Computed values

## Cs1 Rb1 S1 Se2 Ti1 (space group C2/m)
r2SCAN+rVV10 results
energy above hull: 32 meV/atom
cohesive energy: 4.02 eV/atom
density: 3.66 g/cm³

## N3 V1 Zn2 (space group Cmc21), Al on the Zn site (Al_Zn), chemical potentials set by the host's decomposition products
r2SCAN with HSE06 band edges results
remark: further charges may be stable
formation energy with Fermi level at valence band top (charge +1): -1.49 eV
formation energy with Fermi level at valence band top (charge 0): 0.81 eV

## K3 O8 P2 Sm1 (space group P21/m), Sm monovacancy (VSm), at the defect's most favorable μ limit
r2SCAN with HSE06 band edges results
remark: further charges may be stable; By its imaginary polar vibration the perfect crystal would distort at 0 K, and these numbers are for the undistorted form
formation energy with Fermi level in mid gap: -0.45 eV

## Ni1 Rh4 Zn5 (space group P4/mmm)
r²SCAN results
plasma energy: 5.9 eV
root mean square Fermi speed: 0.65 ×10⁶ m/s
coupling weighted logarithmic mean phonon energy: 15 meV
coupling weighted root mean square phonon energy: 17 meV
lambda times mean square phonon energy: 48 meV²
phonon energy below which half of lambda lies: 15 meV

## ordered Ga0.25Al0.75N (space group Pmn21), neutral Al monovacancy (VAl), 2a site (0, 0.83, 0.5), Al-rich conditions
r²SCAN results
unrelaxed formation energy: 10.19 eV
change of net moment: 3 μB

## Mg1 Pt6 Zn5 (space group Immm)
r²SCAN results
states at the Fermi level per eV per atom of its element (Pt 5d): 0.18
states at the Fermi level per eV per atom of its element (Zn 3d): 0.008

## Np1 Rb3 Sb2 Te6 (space group C2/m)
r2SCAN+rVV10 results
energy above hull: 6 meV/atom
cohesive energy: 3.21 eV/atom
density: 5.53 g/cm³
formation energy with spin-orbit coupling: -0.850 eV/atom

## Be2 Cs1 Cu1 F8 (space group R-3)
r²SCAN results
magnetisation: 0.14 T

## W2RhAg (space group P4/mmm)
rVV10 results
remark: doubtful: it includes the strain energy of another functional's geometry
formation energy: 0.41 eV/atom

## wurtzite InSb, uniaxially strained by +1.5% along [0001]
PET-OMat-S (machine-learned potential) results
volume: 36.9 Å³/atom
lab value: unstrained InSb (F-43m): volume 34.12 Å³/atom (diffraction)

## hungchaoite (MgB4O5(OH)4·7H2O)
HSE06 results
theoretical band gap: 7.15 eV

## Ge2 Hf3 Ni4 Si2 (space group Immm)
r²SCAN results
remark: metallic, and in good metals electrons carry most of the heat
bulk over shear modulus: 1.61
longitudinal sound speed: 5.65 km/s
transverse sound speed: 3.29 km/s
mean sound speed: 3.65 km/s
Debye temperature: 449 K
minimum lattice thermal conductivity: 1.2 W/(m K)

## Co1 Mg4 (space group I4/m)
PBEsol results
lowest optical phonon at the zone centre (negative if imaginary): 161.9 cm⁻¹

## HfRhAu2 (space group P4/nmm)
r²SCAN results
remark: metallic, and in good metals electrons carry most of the heat
bulk over shear modulus: 3.03
longitudinal sound speed: 3.95 km/s
transverse sound speed: 1.89 km/s
mean sound speed: 2.12 km/s
Debye temperature: 246 K
minimum lattice thermal conductivity: 0.65 W/(m K)

## Ba1 Cu1 F5 (space group C2/m)
r²SCAN results
magnetic moment: 0.00 μB/atom

## Mg1 Se6 Ti3 (space group P21/m)
r2SCAN+rVV10 results
electrons per atom (filled shells, Ti 3d): 2.7
band centre from the Fermi level (filled shells, Ti 3d): -2.76 eV
electrons per atom (filled shells, Se 4p): 4.7
band centre from the Fermi level (filled shells, Se 4p): -3.55 eV